DFT results

Ni1 O6 Sr2 Ta1 (I4/m, No. 87) by r²SCAN -> a 5.450 angstrom, c-axis length 8.076 angstrom
Mo9 Ta2 (P-1, No. 2) by r²SCAN -> a 3.169 angstrom, b lattice parameter 7.103 angstrom, c-axis length 8.255 angstrom, density 11.56 g cm⁻³, average distance from each atom to its closest neighbor 2.724 angstrom, shortest nearest-neighbor distance 2.710 angstrom
Ni by PBEsol -> a 3.462 angstrom, density 9.394 g cm⁻³, average distance from each atom to its closest neighbor 2.448 angstrom, average bond length from Ni to its 12 closest atoms 2.448 angstrom [experimental value: a = 3.524 Å (fcc), density = 8.9 g/cm³ (cubic, 293 K)]
post-perovskite CaIrO3 by MS2 -> a 3.169 angstrom, b lattice parameter 9.771 angstrom, c-axis length 7.283 angstrom [experimental value: a = 3.136, b = 9.883, c = 7.299 Å (293 K, diffraction, on the paper's own axes)]
alpha-SrSiO3 by optB86b-vdW -> a 12.333 angstrom, b lattice parameter 7.144 angstrom, c-axis length 10.933 angstrom, lattice angle β 111.52 degrees [experimental value: a = 12.305, b = 7.129, c = 10.861 Å (single crystal, single-crystal diffraction, on the paper's own axes)]
I2 O1 Sr2 (Ibam, No. 72), under biaxial strain of +2% in the (100) plane by r²SCAN -> a 7.318 angstrom, b lattice parameter 13.35 angstrom, c-axis length 6.640 angstrom, density 4.556 g cm⁻³, average distance from each atom to its closest neighbor 2.819 angstrom, shortest O–neighbor distance in the first coordination shell 2.390 angstrom [experimental value: I2 O1 Sr2 (Ibam): a = 7.452, b = 12.983, c = 6.492 Å (re-indexing of a published X-ray powder pattern, on the paper's own axes)]
In5P3As2 (Imm2) by r²SCAN -> a 4.239 angstrom, b lattice parameter 21.18 angstrom, c-axis length 5.975 angstrom, density 5.058 g cm⁻³, average distance from each atom to its closest neighbor 2.574 angstrom
Ag2 Au4 Y1 (I4/mmm, No. 139) by r²SCAN -> a 7.112 angstrom, c-axis length 5.360 angstrom, density 13.38 g cm⁻³, average distance from each atom to its closest neighbor 2.806 angstrom
Hf1 S1 Se7 Sn3 (P3m1, No. 156) by r2SCAN+D3(BJ) -> a 3.785 angstrom, c-axis length 24.77 angstrom, density 6.047 g cm⁻³, average distance from each atom to its closest neighbor 2.678 angstrom, shortest Hf–neighbor distance in the first coordination shell 2.675 angstrom, distance from hafnium to the furthest atom in its first coordination sphere 2.676 angstrom
As6 Ga5 In1 (P31m, No. 157), -3% uniaxial deformation along [11-20] by HSE06 -> a 7.029 angstrom, c-axis length 6.703 angstrom, density 5.398 g cm⁻³, average distance from each atom to its closest neighbor 2.447 angstrom, shortest As–neighbor distance in the first coordination shell 2.416 angstrom, distance from arsenic to the furthest atom in its first coordination sphere 2.627 angstrom
Bi1 O1 Se1 (I4/mmm, No. 139), P_Se, 1 out of 10 by r²SCAN -> a 3.985 angstrom, c-axis length 15.56 angstrom, average distance from the dopant atom to the nearest neighboring atom 2.208 angstrom, change in cell volume per atom -0.385 %
Cu3 Ga2 Pt2 (R3m, No. 160), -1.5% uniaxial deformation along [0001] by r²SCAN -> a 2.800 angstrom, c-axis length 42.64 angstrom, density 12.39 g cm⁻³, average distance from each atom to its closest neighbor 2.575 angstrom, shortest Ga–neighbor distance in the first coordination shell 2.539 angstrom, distance from gallium to the furthest atom in its first coordination sphere 2.800 angstrom
B2 Hf2 Mn1 (P4/mbm, No. 127) by PBEsol -> a 6.017 angstrom, c-axis length 3.328 angstrom, density 11.95 g cm⁻³, average distance from each atom to its closest neighbor 2.192 angstrom, shortest nearest-neighbor distance 1.820 angstrom
Mg1 P1 Pt5 (P4/mmm, No. 123), Se_P, 1 out of 4 by r²SCAN -> a 3.928 angstrom, c-axis length 6.995 angstrom, ⟨d_NN⟩ (dopant site, 8-fold coordination) 2.512 angstrom, change in cell volume per atom 1.489 %
ordered AlAs0.2Sb0.8 (R3m, No. 160), at 3 GPa by HSE06 -> a 4.228 angstrom, c-axis length 51.86 angstrom, density 4.324 g cm⁻³, average distance from each atom to its closest neighbor 2.566 angstrom, shortest As–neighbor distance in the first coordination shell 2.438 angstrom, distance from arsenic to the furthest atom in its first coordination sphere 2.535 angstrom
Cr1 Ge1 (P213, No. 198) by r²SCAN -> a 4.809 angstrom, density 7.443 g cm⁻³, average distance from each atom to its closest neighbor 2.467 angstrom, shortest Ge–neighbor distance in the first coordination shell 2.467 angstrom, distance from germanium to the furthest atom in its first coordination sphere 2.980 angstrom [experimental value: a = 4.8 Å (FeSi type (B20))]
Fe2 Si3 Zr3 (Cmcm, No. 63), Sn_Si (next to 2 Fe and 7 Zr), 1 out of 18 by r²SCAN -> a 3.872 angstrom, b lattice parameter 10.01 angstrom, c-axis length 13.00 angstrom, ⟨d_NN⟩ (dopant site, 9-fold coordination) 2.850 angstrom, change in cell volume per atom 1.235 %
Al1 B2 Ga1 P4 (Pm, No. 6) by HSE06 -> a 6.091 angstrom, b lattice parameter 3.521 angstrom, c-axis length 6.253 angstrom, density 3.171 g cm⁻³, average distance from each atom to its closest neighbor 2.076 angstrom, lattice angle β of the conventional cell 108.9 degrees
Ni1 Pt1 Si1 (P3m1, No. 156) by r²SCAN -> a 3.855 angstrom, c-axis length 6.269 angstrom, density 11.60 g cm⁻³, average distance from each atom to its closest neighbor 2.318 angstrom, shortest Pt–neighbor distance in the first coordination shell 2.383 angstrom, distance from platinum to the furthest atom in its first coordination sphere 2.854 angstrom
As1 Se2 Tl1 (P21/c, No. 14) by r2SCANh -> a 6.373 angstrom, b lattice parameter 24.263 angstrom, c-axis length 12.695 angstrom, lattice angle β 108.41 degrees
InN (F-43m) by r²SCAN -> a 4.999 angstrom [experimental value: a = 4.97 Å (zincblende)]
MgZnGeSiAs4 (I-4), +1.2% uniaxial strain along [110] by HSE06 -> a 5.805 angstrom, c-axis length 11.02 angstrom, density 4.385 g cm⁻³, average distance from each atom to its closest neighbor 2.420 angstrom, shortest Si–neighbor distance in the first coordination shell 2.366 angstrom, distance from silicon to the furthest atom in its first coordination sphere 2.373 angstrom